{"formula": "tetragonal BeThN2", "sg": "I-42d, No. 122", "xc": "r²SCAN+rVV10", "volume per atom [A^3/atom]": 11.9}
{"formula": "KPb3SbTe5", "sg": "R3m", "xc": "r²SCAN+rVV10", "volume per atom [A^3/atom]": 35.0}
{"formula": "Ba3SbI3", "sg": "Pmmm", "xc": "r²SCAN+rVV10", "volume per atom [A^3/atom]": 48.6}
{"formula": "tetragonal LaPd2Pt", "sg": "P4/mmm, No. 123", "xc": "r²SCAN+rVV10", "volume per atom [A^3/atom]": 18.3}
{"formula": "tetragonal Sc2NiSi6", "sg": "I4/mmm, No. 139", "xc": "r²SCAN", "volume per atom [A^3/atom]": 15.7}
{"formula": "trigonal NaAl2Ge2", "sg": "P-3m1, No. 164", "xc": "r²SCAN", "volume per atom [A^3/atom]": 22.1}
{"formula": "tetragonal tantalum digermanide", "sg": "I4/mmm, No. 139", "xc": "r²SCAN+rVV10", "volume per atom [A^3/atom]": 15.9, "experiment": "TaGe2 (P6222): volume 15.79 Å³/atom (diffraction)"}
{"formula": "SnSi5C2", "sg": "Cm", "xc": "PBE", "volume per atom [A^3/atom]": 16.6}